r2SCAN meta-GGA run on Ni4PtIn in No. 216 finished: real relative permittivity (n² − k²) at 633 nm = -8.9, imaginary part of the relative permittivity at 633 nm = 21
DFT (PBEsol) run on K2Ga2O2TeS in No. 25, (3+3) SL (remark: doubtful: the k-mesh, or the interpolation on it, may be too coarse) finished: N(E) within ~0.4 eV of EF = 0.173 states/eV per atom
r2SCAN meta-GGA run on δ-TaNO finished: calculated smallest direct gap = 2.341 eV; vs observed: TaNO (C2/m): smallest direct gap = 2.59 eV (powder, optical)
r2SCAN+rVV10 run on Sr5OSe4 in No. 79 finished: me* in the ab plane = 0.54 m₀, me* along c = 0.49 m₀
r2SCAN+rVV10 run on Rb3Y2NpSe6 in No. 12 finished: unsigned on-site spin magnetic moment (Np, w/ SOC) = 3.58 Bohr magnetons
HSE06 hybrid DFT run on Cu2CdSiTe2S2 in C2 finished: magnetic moment = 0.00 μB/atom
MACE-MPA-0 (machine-learned potential) run on TaTiIr6 in No. 187 finished: lowest optical phonon frequency at Γ (imaginary shown as negative) = 99.10 cm-1
DFT-LDA run on ordered Cd0.25Zn0.75S0.75Se0.25 in No. 156, neutral Cd vacancy defect, 32-site supercell (remark: doubtful: the moment doesn't fit the electron count, so bands are partly filled on this k-mesh) finished: net magnetic moment of the simulation cell (spin only) = 0.740 Bohr magnetons, maximum atom-resolved spin moment = 0.137 Bohr magnetons
HSE06+SOC run on LaTiO2N in No. 24, n-type carriers finished: Seebeck coefficient S at T = 300 K and doping concentration 1e+18 cm⁻³ = -513 μV K⁻¹, Seebeck coefficient S at T = 300 K and doping concentration 1e+19 cm⁻³ = -317 μV K⁻¹, Seebeck coefficient S at T = 300 K and doping concentration 1e+20 cm⁻³ = -146 μV K⁻¹, Seebeck coefficient S at T = 300 K and doping concentration 1e+21 cm⁻³ = -63 μV K⁻¹
r2SCAN+rVV10 run on TlGeI2Br in No. 108 finished: 6s-projected electron count per Tl site in the occupied bands = 2.0, VBM-referenced center of mass of the occupied Tl 6s partial DOS = -5.56 eV, 6p-projected electron count per Tl site in the occupied bands = 0.8, 4s-projected electron count per Ge site in the occupied bands = 1.9, VBM-referenced center of mass of the occupied Ge 4s partial DOS = -7.42 eV, 4p-projected electron count per Ge site in the occupied bands = 1.9
r2SCAN meta-GGA run on Y2PtAl6Si4 in No. 166 finished: position of the reflectivity dip = 460 nm, reflectivity at the dip = 44 %
r2SCAN meta-GGA run on LiPt2CdH in No. 123 finished: Pt-5d N(EF) per eV per Pt atom = 0.21, Cd-4d N(EF) per eV per Cd atom = 0.009, H-1s N(EF) per eV per H atom = 0.049